crystal	symmetry	theory	remark	formation energy [eV/atom]	measured
Ta2CoSi2	C2/m	DFT-r2SCAN	-	-0.6	-
Sr6La3Cu3Ti3O20	Cm	DFT-r2SCAN	-	-2.9	-
C13H13F2NO5	P-1	r2SCAN+rVV10	-	-0.4	-
Cs3FeI3Br2F	Pc	r2SCAN+U	-	-1.6	-
CrNi6Sn	P4/mmm	mBEEF	doubtful: it includes the strain energy of another functional's geometry	-0.1	-
lutetium phosphate (LuPO4)	P4/nbm	SevenNet-l3i5 (machine-learned potential)	-	-2.9	LuPO4 (I41/amd): formation enthalpy -1956 kJ/mol (powder, 298.15 K, oxide-melt solution calorimetry)
Sr5Sc12TeSe24	P1	HSEsol	-	-1.9	-
Li3AgH4	Pmn21	DFT-r2SCAN	-	-0.3	-
AmTaO2N	Ama2	DFT-r2SCAN	-	-2.6	-
Li2HfWO6	R-3	DFT-r2SCAN	-	-2.8	-
RhPd2Sn4	R-3m	DFT-r2SCAN	-	-0.4	-
NiFe3	R-3m	MACE-MPA-0 (machine-learned potential)	-	0.0	-
Ga3In2As4Sb	Cm	optPBE-vdW	-	-0.2	-
Cs3RbCu2P2	Pm	r2SCAN+D3(BJ)	doubtful: it includes the strain energy of another functional's geometry	-0.4	-
V4NiPd	Cmmm	r2SCAN+rVV10	-	-0.1	-
COSCl2	P21/c	r2SCAN+rVV10	-	-0.5	-